Calculated properties

Compound; Symmetry; System; Functional; Calculated smallest valence-to-conduction band gap at the same k-point [eV]; expt.
cubic BaF2; -; (111) in-plane biaxial strain of -1%; B3LYP; 9.259; unstrained BaF2 (Fm-3m): smallest direct gap 11.0 eV (far-UV reflectance)
GaN2Sc; P3m1; with the lattice vectors of ScInN2; GW (G0W0@PBEsol); 2.160; -